First-principles data

Calculations on Al2 N4 Si1 Zn1 (space group I-42m, no. 121) (on the lattice of ZnAl2GeN4) with optPBE-vdW yield a C33 of 253.9 GPa, a C44 of 161.7 GPa, a ν_VRH of 0.198, a longitudinal sound speed in the polycrystalline material of 9.063 km/s, a polycrystalline shear wave velocity of 5.561 km/s and an elastic Debye temperature θ_D of 816.2 K.
With PBEsol, we obtain for strontium disilicide (space group P-3m1, no. 164) a C33 of 68.67 GPa, a C44 of 47.76 GPa, a ν_VRH of 0.238, a longitudinal sound speed in the polycrystalline material of 5.606 km/s, a polycrystalline shear wave velocity of 3.288 km/s and an elastic Debye temperature θ_D of 382.9 K. In experiments on SrSi2 (P4332), the Debye temperature is 380 K (polycrystal, from elastic constants, quoted from Hashimoto et al.).